Simulation summary

* Be3Al2Si5C8 [R3m]: r2SCAN formation energy -0.23 eV per atom
* perovskite CaHfS3: r2SCAN formation energy -2.04 eV per atom
* YScN2 [P3m1]: MACE-MPA-0 (machine-learned potential) (remark: doubtful) formation energy -1.68 eV per atom
* InVCl3 [P63/mmc]: r2SCAN+rVV10 formation energy -1.46 eV per atom
* Hf2Ir2GeTe [P-4m2]: PBE formation energy -0.77 eV per atom
* UNiAl [P-62m]: r2SCAN formation energy -0.37 eV per atom
* K2PtS2 [P-62m]: r2SCAN+rVV10 formation energy -1.03 eV per atom
* Mn10Fe10B19 [P1]: r2SCAN formation energy -0.35 eV per atom
* Y2Hf4O11 [P1]: PBE formation energy -3.48 eV per atom
* Ti2CP [P63/mmc]: r2SCAN formation energy -1.13 eV per atom
* NbMoAlC [P-6m2]: r2SCAN formation energy -0.41 eV per atom
* Al6PN5 [P31m]: PET-OMAD-S (machine-learned potential) formation energy -1.22 eV per atom
* MgAuAs [Cmcm]: HSE06 formation energy -0.38 eV per atom
* CrNiP8 [P-31c]: PBE formation energy -0.24 eV per atom
* AgMgVO4 [Pnma]: r2SCAN formation energy -2.23 eV per atom
* ordered Cd0.5Mg0.375Zn0.125Se0.375Te0.625 [Pm]: r2SCAN formation energy -0.83 eV per atom
* KTlO [C2/m]: r2SCAN+rVV10 formation energy -1.13 eV per atom
* SrBrCl [Pnma]: r2SCAN+rVV10 formation energy -2.71 eV per atom
* La4OsBrCl3 [P-1]: HSEsol formation energy -1.62 eV per atom
* K2PtSe2 [Immm]: HSE06 formation energy -1.06 eV per atom
* vacancy-ordered double perovskite Rb2SnCl6: PBEsol formation energy -1.55 eV per atom; vs measured: formation enthalpy = -1529 kJ/mol, or -1.761 eV/atom (powder, 298 K, solution calorimetry)
* KCoO2 [P63/mmc]: r2SCAN formation energy -1.42 eV per atom
* LiLa2HO3 [Immm]: r2SCAN+rVV10 formation energy -2.84 eV per atom
* Ba2Sr2Ti3GeO12 [Pn-3m]: PBEsol formation energy -3.00 eV per atom